DFT results

MoNbAl₂ in P4/mmm
functional: PET-OMAD-S (machine-learned potential)
V/N: 15.7 Å3/atom

Li2Ni2Si in R-3m
functional: DFT (PBEsol)
V/N: 11.0 Å3/atom

CuCNS in P6₃mc
functional: DFT (r2SCAN)
V/N: 17.0 Å3/atom
measured: CuCNS (Pbca): volume = 16.53 Å³/atom (diffraction)

CrAu3 in Pm-3m
functional: DFT (r2SCAN)
V/N: 17.1 Å3/atom

CaGeIn₄O₈ in R3m
functional: SevenNet-l3i5 (machine-learned potential)
V/N: 14.5 Å3/atom

Mg₈Au₂Al in Imm2
functional: DFT (r2SCAN)
V/N: 19.8 Å3/atom

In₂GaAlSb₃As in P1
functional: rev-vdW-DF2
V/N: 31.4 Å3/atom

CrRu2MgZn in Pmmn, +0.75% biaxial strain in the (100) plane
functional: hybrid DFT (HSE06)
V/N: 14.1 Å3/atom

Ti4Nb4Mo3 in C2/m
functional: DFT (r2SCAN)
V/N: 16.9 Å3/atom

Co₂Cu₂NiAg in Amm2, (1,1) superlattice
functional: DFT (PBEsol)
V/N: 11.8 Å3/atom

RbFeCl₃ in Pm-3m
functional: MS1
V/N: 24.7 Å3/atom

Ru2CuAl in P4/mmm
functional: MACE-MPA-0 (machine-learned potential)
V/N: 13.2 Å3/atom